Experimentally, Sc2O3 (Ia-3) has a standard entropy of 77 J/(mol K) (298.15 K, evaluated compilation), a heat capacity of 22.52 cal/(mol K) (298 K) and a highest zone-centre phonon of 669 cm⁻¹ (powder, Raman). Within harmonic phonons in HSE06 (as a correction to r²SCAN's), Gd2S3-type Sc2O3 (Pnma) is found to have a vibrational entropy at 298 K by HSE06 of 84.5 J/(mol K), a harmonic heat capacity at 298 K by HSE06 of 94.5 J/(mol K), a ratio of the lowest phonon gap's upper edge to its lower (1 if there is no gap) by HSE06 of 1, a highest phonon at Γ without the LO shift by HSE06 of 692 cm⁻¹, a most imaginary phonon (negative, or 0 if there is none) by HSE06 of 0 cm⁻¹ and a lowest optical phonon at Γ (negative if imaginary) by HSE06 of 81 cm⁻¹. Within PBEsol+DMFT, VRhSb (No. 216) is found to have an electronic heat capacity coefficient γ of 27.999 mJ/(mol K²). Within r²SCAN+rVV10, ZnIn4P4S (R3m) is found to have an isochoric heat capacity (50 K) of 73 J/(mol K), an isochoric heat capacity (100 K) of 135 J/(mol K), an isochoric heat capacity (200 K) of 202 J/(mol K), an isochoric heat capacity (298 K) of 225 J/(mol K), an isochoric heat capacity (600 K) of 243 J/(mol K) and an isochoric heat capacity (1000 K) of 247 J/(mol K). Within r2SCAN meta-GGA, Hf2Ru3In (No. 123) is found to have an energy above hull of 16 meV/atom, a cohesive energy of 6.31 eV/atom, a states at Fermi level of 0.35 per eV per atom, an unenhanced Sommerfeld coefficient of 4.98 mJ/(mol K²), a density of 12.85 g/cm³ and a formation energy with spin-orbit coupling of -0.645 eV/atom. Within r²SCAN+rVV10, CePdBi (No. 216) is found to have an isochoric heat capacity (50 K) of 39.9 J/(mol K), an isochoric heat capacity (100 K) of 62.7 J/(mol K), an isochoric heat capacity (200 K) of 71.4 J/(mol K), an isochoric heat capacity (298 K) of 73.2 J/(mol K), an isochoric heat capacity (600 K) of 74.4 J/(mol K) and an isochoric heat capacity (1000 K) of 74.7 J/(mol K). Sc3Mg2Zr2 (No. 65) was studied in r2SCAN meta-GGA, where its energy above hull equals 46 meV/atom, its cohesive energy equals 3.83 eV/atom, its states at Fermi level equals 0.72 per eV per atom, its unenhanced Sommerfeld coefficient equals 11.83 mJ/(mol K²) and its density equals 3.65 g/cm³. BeCdGe2P4 (I-4) was studied in r2SCAN meta-GGA, where its mean linear thermal expansion coefficient at 300 K equals 5.352 10⁻⁶/K, its mean Grüneisen parameter at 300 K equals 0.743, its heat capacity at constant pressure at 300 K equals 169.92 J/(mol K) and its entropy at 298.15 K equals 197.12 J/(mol K). Within r²SCAN+rVV10, Sb33Ag11S39Te17 glass (remark: a learned potential made the glass) is found to have a vibrational entropy at 300 K of 5.10 k_B per atom and a zero-point energy of 26.2 meV/atom. Within r2SCAN meta-GGA, PtCu2 (No. 12) is found to have an energy above hull of 17 meV/atom, a cohesive energy of 4.64 eV/atom, a states at Fermi level of 0.42 per eV per atom, an unenhanced Sommerfeld coefficient of 2.97 mJ/(mol K²), a density of 13.87 g/cm³ and a formation energy with spin-orbit coupling of -0.140 eV/atom. Sc2Pd6B (No. 166) was studied in r2SCAN meta-GGA, where its energy above hull equals 0.0 meV/atom, its cohesive energy equals 5.12 eV/atom, its states at Fermi level equals 0.35 per eV per atom, its unenhanced Sommerfeld coefficient equals 7.47 mJ/(mol K²) and its density equals 9.11 g/cm³. Within PBEsol+DMFT, Ni6Zn8Ga (No. 148) is found to have an electronic heat capacity coefficient γ of 19.54 mJ/(mol K²). ZnRuGa (No. 47) (in the MgRuGa lattice) was studied in PBEsol+DMFT, where its electronic heat capacity coefficient γ equals 4.371 mJ/(mol K²). Within r²SCAN, quasi-harmonic to first order, at constant pressure, with the electrons' part, if any, HfMoN (No. 129) is found to have a heat capacity at constant pressure at 300 K by r2SCAN of 63.6 J/(mol K). Within r2SCAN meta-GGA, LaIn2Sn (P4/mmm) is found to have an energy above hull of 0.0 meV/atom, a cohesive energy of 3.60 eV/atom, a states at Fermi level of 0.49 per eV per atom, an unenhanced Sommerfeld coefficient of 4.64 mJ/(mol K²), a density of 7.41 g/cm³ and a formation energy with spin-orbit coupling of -0.605 eV/atom. Within PBEsol+DMFT, TiAg2 (No. 191) is found to have an electronic heat capacity coefficient γ of 7.392 mJ/(mol K²). Within r2SCAN meta-GGA, Sr4CaSi3 (No. 140) is found to have an energy above hull of 10 meV/atom, a cohesive energy of 3.41 eV/atom, a states at Fermi level of 0.15 per eV per atom, an unenhanced Sommerfeld coefficient of 2.80 mJ/(mol K²) and a density of 3.14 g/cm³.